Calculated properties

Q: What does PBEsol+DMFT give for Ta2WRu (Fm-3m)?
A: The Sommerfeld coefficient is 2.888 mJ/(mol K²).

Task: estimate the PBEsol+DMFT result for CoAl3(11-20) (P-3m1) (8.4-Å-thick slab).
Answer: Sommerfeld coefficient 16.616 mJ/(mol K²)

Q: What does PBEsol+DMFT give for SnVMoS6 (P3m1) (at 3 GPa)?
A: The Sommerfeld coefficient is 23.445 mJ/(mol K²).

Q: What does PBEsol+DMFT give for Fe2GaC (C2/m) (remark: not the ground state)?
A: The Sommerfeld coefficient is 27.496 mJ/(mol K²).

Q: What does PBEsol+DMFT give for WCo8 (I4/mmm)?
A: The Sommerfeld coefficient is 69.399 mJ/(mol K²).

Task: estimate the PBEsol+DMFT result for Y2NiZn (Amm2).
Answer: Sommerfeld coefficient 9.468 mJ/(mol K²)

Task: estimate the PBEsol+DMFT result for Ca2AgCuS4 (C2/m).
Answer: Sommerfeld coefficient 0.672 mJ/(mol K²)

Task: estimate the PBEsol+DMFT result for NbPtSi2 (P4/nmm).
Answer: Sommerfeld coefficient 5.264 mJ/(mol K²)

Task: estimate the PBEsol+DMFT result for Ta8MnFeP2 (P422) (1:1 superlattice).
Answer: Sommerfeld coefficient 43.12 mJ/(mol K²)

Q: What does PBEsol+DMFT give for iron monoaluminide (FeAl) (Cmcm)?
A: The Sommerfeld coefficient is 29.02 mJ/(mol K²).

Q: What does PBEsol+DMFT give for CoCu2 (P-3m1) (+1.5% biaxial strain in the (0001) plane)?
A: The Sommerfeld coefficient is 29.577 mJ/(mol K²).

Task: estimate the PBEsol+DMFT result for MoSi2-type Zr2Pd (I4/mmm) (sheared by +1.5% between the [110] and [001] axes).
Answer: Sommerfeld coefficient 5.448 mJ/(mol K²)

Q: What does PBEsol+DMFT give for Mg4RhNi (I422)?
A: The Sommerfeld coefficient is 6.720 mJ/(mol K²).

Task: estimate the PBEsol+DMFT result for Mo3Pt5 (P4/mmm).
Answer: Sommerfeld coefficient 15.344 mJ/(mol K²)

Q: What does PBEsol+DMFT give for SrCo2Al9 (P6/mmm)?
A: The Sommerfeld coefficient is 4.28 mJ/(mol K²).
As measured, it has a Sommerfeld coefficient of 4.99 mJ/(mol K²) (at low temperatures, from the heat capacity, on single crystals).

Q: What does PBEsol+DMFT give for Co4PtAl5 (P4/mmm)?
A: The Sommerfeld coefficient is 8.74 mJ/(mol K²).

Task: estimate the PBEsol+DMFT result for TiZrGe (I4/mmm).
Answer: Sommerfeld coefficient 4.749 mJ/(mol K²)

Task: estimate the PBEsol+DMFT result for NbMo3Se8 (P-6m2).
Answer: Sommerfeld coefficient 8.09 mJ/(mol K²)

Task: estimate the PBEsol+DMFT result for IrCo7 (Fm-3m).
Answer: Sommerfeld coefficient 102.80 mJ/(mol K²)

Task: estimate the PBEsol+DMFT result for vanadium disulfide (VS2) (P63mc) (remark: not the ground state).
Answer: Sommerfeld coefficient 9.246 mJ/(mol K²)

Task: estimate the PBEsol+DMFT result for Au5Pd (R32).
Answer: Sommerfeld coefficient 4.212 mJ/(mol K²)

Q: What does PBEsol+DMFT give for β-molybdenum monoboride (MoB) (Cmcm)?
A: The Sommerfeld coefficient is 2.306 mJ/(mol K²).
In experiments on MoB (phase not stated), the Sommerfeld coefficient is 2.32 mJ/(mol K²).

Q: What does PBEsol+DMFT give for RbMoSeO6 (P312) (+3% strain along [11-20], no Poisson relaxation)?
A: The Sommerfeld coefficient is 5.355 mJ/(mol K²).

Task: estimate the PBEsol+DMFT result for Ti2Fe2Ir2SnAl (P-4m2).
Answer: Sommerfeld coefficient 30.312 mJ/(mol K²)